Computed values

a hybrid's calculation of manganese's light (HSE06 ΔSCF on r2SCAN+U's structure, scaled to measurement) gives the calcium titanium oxide Ca₂Ti₃O₈ (C2/m, #12) a luminescence energy of divalent manganese of 1.789 eV.
a hybrid's calculation of manganese's light (HSE06 ΔSCF on r2SCAN+U's structure, scaled to measurement) predicts that Ca3In2Cl8 (R-3m) has a luminescence energy of divalent manganese of 1.987 eV.
a hybrid's calculation of manganese's light (HSE06 ΔSCF on r2SCAN+U's structure, scaled to measurement) predicts that Cs₂MgSiS₄ (P2/c, #13) has a luminescence energy of divalent manganese of 1.65 eV.
a hybrid's calculation of manganese's light (HSE06 ΔSCF on r2SCAN+U's structure, scaled to measurement) gives ZnSO₄ (F4̄3m, #216) a luminescence energy of divalent manganese of 2.581 eV.
a hybrid's calculation of manganese's light (HSE06 ΔSCF on r2SCAN+U's structure, scaled to measurement) gives Ba₂SrMgTa₂O₉ (P6₃/mmc, #194) a luminescence energy of divalent manganese of 1.62 eV.
a hybrid's calculation of manganese's light (HSE06 ΔSCF on r2SCAN+U's structure, scaled to measurement) gives the calcium tin nitride CaSnN₂ (R3̄m, #166) a luminescence energy of divalent manganese of 1.75 eV.
a hybrid's calculation of manganese's light (HSE06 ΔSCF on r2SCAN+U's structure, scaled to measurement) gives SrWO4 (I41/amd) a luminescence energy of divalent manganese of 2.31 eV.
a hybrid's calculation of manganese's light (HSE06 ΔSCF on r2SCAN+U's structure, scaled to measurement) predicts that the potassium calcium fluoride K₄CaF₆ (R3̄c, #167) has a luminescence energy of divalent manganese of 2.01 eV.
a hybrid's calculation of manganese's light (HSE06 ΔSCF on r2SCAN+U's structure, scaled to measurement) gives the magnesium zirconium fluoride MgZrF₆ (P2₁/c, #14) a luminescence energy of divalent manganese of 2.18 eV.
a hybrid's calculation of manganese's light (HSE06 ΔSCF on r2SCAN+U's structure, scaled to measurement) predicts that the rubidium cadmium chloride RbCd₂Cl₅ (Cmcm, #63) has a luminescence energy of divalent manganese of 2.044 eV.
a hybrid's calculation of manganese's light (HSE06 ΔSCF on r2SCAN+U's structure, scaled to measurement) gives CaLaLuO₂F₄ (P3m1, #156) a luminescence energy of divalent manganese of 2.45 eV.